Fr2NaBiH2F4 (space group I4/mmm) | HSE06 hybrid DFT | electron effective mass 0.64 m_e
tetragonal ordered Mg0.5Cd0.5S (space group P-4m2) | r2SCAN meta-GGA | EFG V_zz (S) -3.07 ×10²¹ V/m² | EFG asymmetry parameter η at the S site 0.82 | size of the S NMR quadrupolar coupling C_Q 5.16 MHz | highest nuclear quadrupole resonance frequency of sulfur 2.85 MHz
cubic ScHf3O (space group Pm-3m) | r2SCAN meta-GGA | shear modulus G 71 GPa | tensile modulus 178 GPa
triclinic antimony sulfide (space group P-1) | r2SCAN+rVV10 | formation energy relative to the convex hull 39 meV atom⁻¹ | atomization energy per atom 3.24 eV atom⁻¹ | theoretical density 4.03 g cm⁻³ | ΔE_f with SOC -0.272 eV atom⁻¹ [experiment: Sb2S3 (Pnma): cohesive energy = 3.12 eV per atom (heats of formation); Sb2S3 (amorphous, orange): formation enthalpy = -147.3 kJ/mol, or -0.3053 eV/atom (298 K); Sb2S3 (orthorhombic, Pnma): density = 4.6 g/cm³]
monoclinic AgGa2O2(AsO4) (space group C2/c) | r2SCAN meta-GGA | DOS effective mass m_d* of the conduction band 0.34 m_e | effective conduction band density of states (300 K) 5e+18 per cm³ | energy difference between the first and second conduction bands 2.81 eV | effective mass of holes 12 m_e | m_dh* 18 m_e | 300 K effective density of valence-band states N_V 2e+21 per cm³
LiSrTeI (space group R-3m) | r2SCAN+rVV10 | electron effective mass 0.54 m_e
HgCdSe2 (space group Cm) | HSE06 hybrid DFT | calculated bandgap 0.67 eV
MnPt3O6 (space group Cmmm) | HSE06 hybrid DFT | largest sphere-integrated Mn moment magnitude 4.31 μ_B
(11-20)-oriented rhombohedral Ca3GeO surface (space group R-3m) | r2SCAN meta-GGA (remark: may be polar) | surface energy per unit area 1.33 J/m^2
orthorhombic PbY2IrO8 (space group Cmmm) | r2SCAN meta-GGA | formation energy per atom -2.06 eV atom⁻¹
tetragonal La2Ni2Pt5In (space group P4/mbm) | r2SCAN meta-GGA | DOS(E_F) 0.70 per eV per atom
monoclinic TlMgVCl6 (space group C2/c) | r2SCAN+U+rVV10 shifted to the HSE06 gap | refractive index in the long-wavelength limit 1.82 | ion-clamped dielectric constant 3.33 | refractive index n (λ = 589 nm) 1.88 | long-wavelength birefringence 0.037 | birefringence at 589 nm 0.052 | direct optical absorption onset E_onset at 1 μm⁻¹ 2.87 eV
(010)-oriented orthorhombic Y2ScRh3 surface (space group Cmmm), 14.1 Å film | PET-OMat-S (machine-learned potential) | surface energy per unit area 1.10 J/m^2
hexagonal HfTe (space group P-6m2) | G0W0 from r2SCAN | hot-electron lifetime at 2 eV (G0W0) 11.9 fs | inelastic mean free path of electrons at 2 eV from one-shot GW 6.3 nm | inelastic mean free path of electrons at 5 eV from one-shot GW 1.0 nm | G0W0 hole lifetime at 2 eV 11.4 fs | hole IMFP at 2 eV (G0W0) 4.5 nm
orthorhombic barium indate (space group Ima2), +0.5% biaxial strain in the (001) plane | GGA-PBEsol (remark: doubtful) | harmonic average of the effective mass of holes over crystal directions 0.709 m_e
(100)-oriented tetragonal ordered In0.8Al0.2As surface (space group I-4), 4.7 Å film | MACE-MPA-0+D3(BJ) (machine-learned potential) | surface energy per unit area 0.93 J/m^2
tetragonal Mg4VPt5 (space group P4/mmm) | r2SCAN meta-GGA | occupation n_3d per V atom 3.8 | occupied V 3d band centre relative to E_F -1.95 eV | occupation n_5d per Pt atom 9.3 | occupied Pt 5d band centre relative to E_F -3.49 eV
rhombohedral PtSc7Br12 (space group R-3) | r2SCAN+rVV10 | Curie transition temperature 1.4 K | magnetic transition temperature (MFA) 1.9 K | Curie–Weiss temperature 1.9 K | bandwidth of the spin-wave dispersion 2.0 meV
monoclinic Hg3Ga2I2 (space group P2/m) | r2SCAN+rVV10 | formation energy per atom -0.10 eV atom⁻¹
orthorhombic Rb2AuTaS4 (space group Fddd) | r2SCAN+rVV10 | calculated E_g^dir 2.32 eV | calculated E_g (with SOC) 2.08 eV
orthorhombic CsKAsP2 (space group Fmmm) | r2SCAN+rVV10 | calculated E_g^dir 0.90 eV
BaMo(PO4)2 (space group P-1) | r2SCAN+U | V/N 14.2 Å³ per atom [experiment: BaMo(PO4)2 (C2/m): volume = 14.06 Å³/atom (diffraction)]
orthorhombic Ba4RhSbO8 (space group Cmmm), at 600 K | r2SCAN meta-GGA | κ_L along a 2.3 W/(m K) | κ_L,b 1.6 W/(m K) | lattice part of the thermal conductivity along c 2.2 W/(m K)
cubic NiMgAs (space group F-43m) | WC | density of electronic states g(E) within roughly 0.2 eV on either side of the Fermi level 0.532 states/eV per atom | average v_F 5.731 10⁵ m/s